First-principles data

Calculations on Sc(NH3)2Br3 (P-1) with r²SCAN+rVV10 shifted to the HSE06 gap yield a refractive index extrapolated to infinite wavelength of 1.80, an ion-clamped dielectric constant of 3.22, a real refractive index (589 nm) of 1.84, a Δn(λ → ∞) of 0.034, a double refraction for 589 nm light of 0.037 and an Abbe number V_d of 27.
Calculations on H vacancy in C15H13ClN2O2S (P-1) (site 2i at 0.37 0.48 0.38) with r²SCAN+rVV10 with HSE06 band edges (remark: further charges may be stable) yield a (0/-1) level relative to the valence band maximum of 1.11 eV and a (0/-1) level's depth below the conduction band minimum of 1.96 eV.
Calculations on a neutral germanium-on-tin antisite defect (next to 2 Ge and 2 Si) in orthorhombic SnGe₂Si₄ (Imm2, #44) (periodic cell with 28 atoms) with vdW-DF2 yield a computed largest energy gap near the Fermi level of 0.452 eV and a computed energy gap between occupied and unoccupied states of 0.452 eV.
With r²SCAN, we obtain for orthorhombic VRu₂Ir (Amm2, #38) a computed fundamental gap including spin–orbit effects of 0.00 eV.
With r²SCAN with spin–orbit coupling, we obtain for monoclinic Cs₃La₂AcSe₆ (C2/m, #12) a magnitude of the valence-band spin splitting of 0.00 meV, a k-linear spin-splitting coefficient of the valence band of 0.00 eV Å, a conduction-band spin splitting of 0.00 meV and a SOC-induced spin-splitting parameter α (conduction band) of 0.00 eV Å.
With r²SCAN+rVV10, we obtain for triclinic BaAg₂VSe₃S (P1, #1) a 24 component of the elastic stiffness tensor in Voigt notation of 1.6 GPa, a 25 component of the elastic stiffness tensor in Voigt notation of -5.0 GPa, a 26 component of the elastic stiffness tensor in Voigt notation of -2.7 GPa, a 34 component of the elastic stiffness tensor in Voigt notation of 2.9 GPa, a 35 component of the elastic stiffness tensor in Voigt notation of -4.4 GPa and a 36 component of the elastic stiffness tensor in Voigt notation of -2.8 GPa.
Calculations on Mg2Ge3O8 (P4332) with r²SCAN+rVV10 yield a mean atomic volume of 11 A^3/atom.
With r²SCAN-L, we obtain for cubic ZrV₃C₄ (Pm-3m, #221) a mean atomic volume of 10 A^3/atom.
With GGA-PBEsol, we obtain for MnTiF6 (P-1) (remark: doubtful) a conduction-band effective mass of 2.97 mₑ.
Calculations on monoclinic RbIn₅S₈ (C2/m, #12) with perturbation theory (r²SCAN) yield an electronic dielectric constant supplied to AMSET of 6.3.
Calculations on hexagonal La₂O₂S (temp. 300 K) with r²SCAN yield a cubic force at classical thermal amplitudes (% of harmonic) of 14, a four-phonon percentage of the total scattering rate of heat-carrying phonons of 4 and a coherence contribution to lattice thermal conductivity in percent of 1.
With r²SCAN, we obtain for tetragonal Sc₂Co₅GaB₂ (P4/mbm, #127) a maximum local spin magnetic moment μ_spin within a sphere of 0.55 μ_B.
With r²SCAN+rVV10, we obtain for orthorhombic Mg₆GaBi₃ (Pbam, #55) a gallium electric field gradient (V_zz) of 18.3 ×10²¹ V/m², a quadrupole asymmetry parameter for gallium of 0.23, a magnitude of C_Q(Ga) of 75.7 MHz and a highest Ga NQR frequency of 38.2 MHz.
Calculations on tetragonal SrCuAuSi₂ (I-4m2, #119) with r²SCAN yield a Drude plasma frequency of 5.56 eV, a root mean square (RMS) electron velocity on the Fermi surface of 8.62 ×10⁵ m/s, a λ × ρ_0 of 13.9 ×10⁻¹⁶ Ω m², a smallest intraband plasma frequency of 5.26 eV, a maximum plasma frequency of 6.11 eV and a resistivity × MFP along the best axis of 11.6 ×10⁻¹⁶ Ω m².
With r²SCAN+U and HSE06, we obtain for Zn2NiSeO6 (C2/c) an ion-clamped dielectric constant of 3.99, a lattice contribution to the static dielectric constant of 7.21, a refractive index (RI) of 2.00, a double refraction of 0.083, a below-gap reflectance of 0.111 and an electronic polarisability of 12.5 Å³ per formula unit.
With r²SCAN+U, we obtain for trigonal FeZrSbO₆ (P312, #149) a Pugh ratio (K/G) of 1.99, a longitudinal sound velocity v_L of 7.70 km/s, a S-wave velocity V_S of 4.22 km/s, an average sound speed v_avg of 4.71 km/s, a Debye temperature of 619 K and a minimum lattice thermal conductivity κ_min of 1.8 W m⁻¹ K⁻¹.
With r²SCAN+rVV10, we obtain for glassy Se₄₁Ge₂₃Sb₁₈Si₁₈ (remark: a learned potential made the glass; this method failed its lab check; its conductivities tend to be low) a vibrational thermal conductivity at 100 K in the Allen–Feldman model of 0.142 W m⁻¹ K⁻¹, a vibrational thermal conductivity at 150 K in the Allen–Feldman model of 0.151 W m⁻¹ K⁻¹, a vibrational thermal conductivity at 200 K in the Allen–Feldman model of 0.155 W m⁻¹ K⁻¹, a vibrational thermal conductivity at 250 K in the Allen–Feldman model of 0.157 W m⁻¹ K⁻¹, a vibrational thermal conductivity at 400 K in the Allen–Feldman model of 0.160 W m⁻¹ K⁻¹ and a vibrational thermal conductivity at 500 K in the Allen–Feldman model of 0.161 W m⁻¹ K⁻¹.
Calculations on tetragonal YThPt₆ (P4/mmm, #123) with r²SCAN yield a formation energy from the elements of -1.1 eV per atom.
With r²SCAN with spin–orbit coupling, we obtain for free carriers (electrons) in hexagonal Sr₄Nb₂O₉ (P6₃/m, #176) a thermopower S with 1e+18 carriers/cm³ at 300 K of -613 μV/K, a thermopower S with 1e+19 carriers/cm³ at 300 K of -416 μV/K, a thermopower S with 1e+20 carriers/cm³ at 300 K of -232 μV/K and a thermopower S with 1e+21 carriers/cm³ at 300 K of -106 μV/K.
With r²SCAN+rVV10, we obtain for R-3c Ga2O3(10-11) on I41/a HfGeO4(001) a separation work of 1.50 J/m^2, a shortest interatomic distance across the interface of 1.85 Å and an interface dipole Δ of 0.73 eV.
Calculations on Al substituting for In (next to 4 S) in In6Se3S5 (R3m) (1 in 12) with r²SCAN yield a near-Fermi-level density of states (DOS, window half-width ≈ 0.4 eV) of 0.215 states/eV per atom.
Calculations on monoclinic CuMg₂O₃ (C2/m, #12) with r²SCAN yield a square root of the a-axis mean-square displacement of O at 298 K of 0.068 Å, a root mean square displacement (RMSD) of O along the crystallographic b axis at 298 K of 0.066 Å and a square root of the c-axis mean-square displacement (MSD) of O at 298 K of 0.075 Å.
With r²SCAN, we obtain for hexagonal Ni₆RhIr (P-6m2, #187) a mean atomic volume of 12 A^3/atom.
Measurements on Y2C (R-3m) find a work function of 2.9 eV (polycrystal, photoelectron spectroscopy). With MS-B86bl, we obtain for a (10-11)-oriented Y₂C electride surface (d_slab = 15.2 Å) an electron work function of 2.7 eV.
With r²SCAN+rVV10, we obtain for monoclinic C₉H₁₅N₉OZn (Cc, #9) a Pugh ratio (K/G) of 3.62, a longitudinal sound velocity v_L of 4.21 km/s, a S-wave velocity V_S of 1.89 km/s, an average sound speed v_avg of 2.13 km/s, a Debye temperature of 302 K and a minimum lattice thermal conductivity κ_min of 1.0 W m⁻¹ K⁻¹.
Calculations on tetragonal Ti₂GeH (I4/mcm, #140) with r²SCAN yield a real permittivity ε′ at 633 nm of 4.1 and an optical dielectric constant (imaginary part, 633 nm) of 20.
With r²SCAN, we obtain for orthorhombic Cu₂Si (Immm, #71) a dip position in the reflection spectrum of 620 nm and a R_min at the reflectivity dip of 64 %.
Calculations on Ba7RhAu4 (Cm) with r²SCAN yield an average QTAIM atomic volume of Ba of 34.1 Å3, an average QTAIM atomic volume of Rh of 40.7 Å3 and an average QTAIM atomic volume of Au of 47.0 Å3.
With r²SCAN+rVV10, we obtain for orthorhombic CuAsSe₂ (Pnma, #62) an average QTAIM atomic volume of Cu of 14.4 Å3, an average QTAIM atomic volume of As of 20.9 Å3 and an average QTAIM atomic volume of Se of 25.8 Å3.
In the lab, AgI (ZnS type) shows a formation enthalpy of -61.9 kJ/mol. In the lab, AgI (phase not stated) shows a cohesive energy of 109 kcal/mol. In the lab, AgI (α, hexagonal, P63mc) shows a density of 5.683 g/cm³ (293 K). With r²SCAN+rVV10, we obtain for hexagonal AgI (P6₃mc, #186) a convex hull distance ΔE_hull of 0.0 meV per atom, an atomization energy per atom of 2.58 eV per atom, a mass density of 6.13 g cm⁻³ and a formation enthalpy with spin-orbit coupling of -0.256 eV per atom.
Calculations on Sc2Zn16Sn (R3m) with r²SCAN yield a reflectance at 450 nm of 68 %, a reflectance at 550 nm of 61 %, a reflectance at 633 nm of 60 % and a reflectance at 650 nm of 60 %.
Calculations on arsenic-site germanium in monoclinic Sr₃Si₂As₄ (C2/c, #15) (Wyckoff position 8f (0.25, 0.2, 0.28), at the chemical potential limit most favorable to the defect) with r²SCAN+rVV10 with HSE06 band edges (remark: further charges may be stable) yield an E_f(q = 0, E_F = E_VBM) of 0.99 eV and an E_f(q = -1, E_F = E_VBM) of 1.75 eV.